Simulation summary

TlCuTcF6 in P312 by r2SCAN → electron density of states mass 10 m_e, effective density of conduction states at 300 K 8e+20 per cm³, distance to the next conduction band of its spin 0.04 eV, distance to the conduction bottom of the other spin 0.97 eV, hole density of states mass 29 m_e, effective density of valence states at 300 K 3.9e+21 per cm³
La2O2Se3Sn in Pnma, no. 62 by r2SCAN → nearest neighbours (La–O) 2.42 Å, nearest neighbours (Sn–Se) 2.50 Å
AuCu2InSn4 in P-3m1 by PBEsol → bulk modulus 75 GPa
As4Be3Mn2N4Ni8Si3Th4 in I4/mmm, no. 139 by r2SCAN (remark: the magnetic order is undecided) → largest atomic moment 3.35 μB, magnetisation 0.22 T, size of the spin polarisation at Fermi level 10 %, lead of parallel spins over the best other order 0.0 meV per magnetic atom
Y3PdAg2 in P-3m1 by PBEsol (remark: without LO-TO splitting) → highest zone-center phonon 154 cm-1
AgCl6RbSi in P312, no. 149, under an applied pressure of 4 GPa by WC → onset of strong absorption (10 per μm) 4.943 eV, reflectance at 589 nm 10.51 %, refractive index at 589 nm 1.959, extinction coefficient at 589 nm 0.000, refractive index at 193 nm 2.227, extinction coefficient at 193 nm 0.304
P7Ru12Sc2 in P-6, no. 174 by r2SCAN → resistivity at 300 K 100.0 μΩ cm
Y3Mg3PtGe2 in P-62m by r2SCAN → mean interband ε2 from 800 to 2500 nm 23
film of Ti5Si3 on AlAs(110) by r2SCAN with HSE06 band edges (remark: this method failed a lab check: a barrier's change between two contacts on one III–V crystal; this method failed a lab check: a barrier's change between two nitrides or other such compounds on Si or Ge) → electron barrier 0.73 eV, hole barrier 1.27 eV
Al2Co2Y in I4/mmm, no. 139 by MACE-MPA-0 (machine-learned potential) (remark: without LO-TO splitting) → highest zone-center phonon 316 cm-1
HgNi2O6Te in R3, no. 146 by r2SCAN+U → mean Bader basin volume (Hg) 17.2 Å³, mean Bader basin volume (Ni) 9.1 Å³, mean Bader basin volume (Te) 9.1 Å³, mean Bader basin volume (O) 11.8 Å³
I-42d AgInSe2(110) on I-42d CdSnAs2(110) by r2SCAN+rVV10 → work of separation 1.13 J/m², shortest distance across 2.54 Å, interface dipole 0.29 eV
Hf3N2Sc in P-3m1, no. 164 by r2SCAN → elastic constant (C11) 320 GPa, elastic constant (C12) 47.7 GPa, elastic constant (C13) 93.9 GPa, elastic constant (C33) 316 GPa, elastic constant (C44) 44.6 GPa, elastic constant (C14) 35.0 GPa
Ga5O4Ti in P21/c, no. 14 by r2SCAN → density 5.30 g/cm³, energy above competing phases 55 meV/atom, cohesive energy 4.67 eV/atom, states at Fermi level 0.11 per eV per atom
FeGaMnNi in F-43m, no. 216 by PBEsol → formation energy -0.18 eV/atom
Cu4Ga3SnY2 in P-4m2, no. 115 by r2SCAN → electrons per atom (filled shells, Ga 4p) 2.6, band centre from the Fermi level (filled shells, Ga 4p) -2.79 eV, electrons per atom (filled shells, Sn 5s) 1.3, band centre from the Fermi level (filled shells, Sn 5s) -8.05 eV, electrons per atom (filled shells, Sn 5p) 3.0, band centre from the Fermi level (filled shells, Sn 5p) -3.64 eV
Fd-3m SrPd2(111)/P63/mmc MoSe2(0001) interface by r2SCAN+rVV10 (remark: this method failed a lab check: work of separation) → work of separation 1.12 J/m²
RhTe in P63/mmc by r2SCAN → mean on site force constant (Rh) 92 N/m, mean on site force constant (Te) 130 N/m
BiKS2 in R-3m, no. 166, electrons by r2SCAN + spin-orbit coupling (remark: The undoped crystal's own electrons and holes change the coefficient by 10 μV/K or more up to 10¹⁸ per cm³ at 900 K, and the second set's often at heavier doping and lower temperature too. Those values hang on the gap, and on giving electrons and holes the same relaxation time. r2SCAN usually makes a gap too narrow. HSE06 gives these bands a gap of 1.54 eV) → Seebeck coefficient at 600 K (doping 1e+18 per cm³) -501 μV/K, Seebeck coefficient at 600 K (doping 1e+19 per cm³) -306 μV/K, Seebeck coefficient at 600 K (doping 1e+20 per cm³) -135 μV/K
KLi2VO4 in I-42m by PBEsol+U → electron effective mass 4.65 m_e
CaCu4Au in F-43m by r2SCAN → volume 14.8 Å³/atom
cubic Cu3N, ε_biax = -0.8% in the (110) plane by r2SCAN → calculated band gap 0.16 eV [measured: unstrained Cu3N (Pm-3m): band gap = 1.75 eV]
Al10CaIr2 in Cmcm, no. 63 by r2SCAN → mean interband ε2 from 800 to 2500 nm 34
Mg2GeO4 in Imma, at 300 K by r2SCAN → lattice thermal conductivity (a) 18 W/(m K), lattice thermal conductivity (b) 23 W/(m K), lattice thermal conductivity (c) 20 W/(m K)
O6SbSr2Tm in P21/c, no. 14 by r2SCAN → highest phonon frequency 759 cm-1, mean phonon frequency 311 cm-1, Debye temperature of the mean phonon frequency 597 K, widest phonon gap 90 cm-1, zero point energy 57.9 meV/atom, isochoric specific heat at 298 K 0.358 J/(g K)
CsCl-type RuSi in Pm-3m by r2SCAN → lattice constant a 2.913 Å, density 8.676 g/cm³, mean distance to the nearest neighbour 2.523 Å, shortest distance from Ru to its first shell of neighbours 2.523 Å, longest distance from Ru to its first shell of neighbours 2.523 Å [measured: a = 2.913 Å (powder), density = 8.5 g/cm³ (β, B2)]
Mg4ZnSn in P4/mmm by rVV10 (remark: without LO-TO splitting) → highest zone-center phonon 233 cm-1
Ca3P2 in C2/m, no. 12, 600 K by r2SCAN+rVV10 → frequency below which heat is carried in 100 nm grains (50%) 65 cm-1, frequency below which heat is carried in 100 nm grains (90%) 187 cm-1
Bi2Cs2O5 in P1, no. 1, uniaxial strain ε = -0.75% along [100] by r2SCAN (remark: doubtful: this method may have relaxed the cell to another structure than the given one) → lowest optical phonon at the zone centre (negative if imaginary) 47.14 cm⁻¹, mean electronic relative permittivity 3.645
orthorhombic CrF6Li3 by r2SCAN+U → energy above hull 0.0 meV/atom, density 3.14 g/cm³
Tb6Ni2Ga in Immm by r2SCAN → mean Bader basin volume (Tb) 23.1 Å³, mean Bader basin volume (Ni) 23.8 Å³, mean Bader basin volume (Ga) 35.1 Å³
P6/mmm TaB2(10-11) on Fm-3m RbCl(100) by r2SCAN+rVV10 → shortest distance across 2.76 Å, interface dipole 1.41 eV